Calculated properties

tetragonal Y2TiInN (P4/mmm, tetragonal) by DFT-r2SCAN -> net magnetic moment μ 0.36 μB per atom
tetragonal RhCu2Ga (P4/mmm, tetragonal) by OFR2 -> DOS near EF (about ±0.2 eV) 0.224 states/eV per atom, average Fermi velocity 6.690 10⁵ m/s
trigonal Sr2YS3 (P-3m1, trigonal), neutral Xe interstitial defect, 24-site supercell, all Δμ = 0 relative to the elemental phases by DFT-PBEsol -> E_form 7.38 eV
rhombohedral Be4BPS4 (R3m, rhombohedral) by DFT-r2SCAN -> density 2.47 g cm⁻³, energy relative to competing phases 92 meV atom⁻¹, cohesive energy per atom 4.64 eV per atom
monoclinic NaNbO3 (C2/c, monoclinic) by DFT-r2SCAN -> calculated direct band gap 4.54 eV [observed: NaNbO3 (Pbcm): smallest direct gap = 4.45 eV (295 K, spectroscopic ellipsometry)]
monoclinic Sr2P2O7 (C2/m, monoclinic) by r2SCAN shifted to the HSE06 gap -> energy at which direct absorption first reaches 1 per micrometre 7.70 eV, calculated absorption threshold measured from the band-gap energy 0.97 eV, energy at which direct absorption first reaches 10 per micrometre 8.53 eV, 589 nm absorption coefficient due to k-conserving transitions 0.00 per μm, ideal solar cell efficiency for a 0.5 μm thick absorber with direct absorption only 0.0 %
tetragonal spinel LiZnNbO4 by DFT-r2SCAN -> C11 213 GPa, C12 66.0 GPa, C13 101 GPa, C33 164 GPa, C44 73.9 GPa, C66 29.7 GPa
monoclinic CsFeI3 (C2/c, monoclinic) by r2SCAN+U+rVV10 -> formation energy -1.00 eV per atom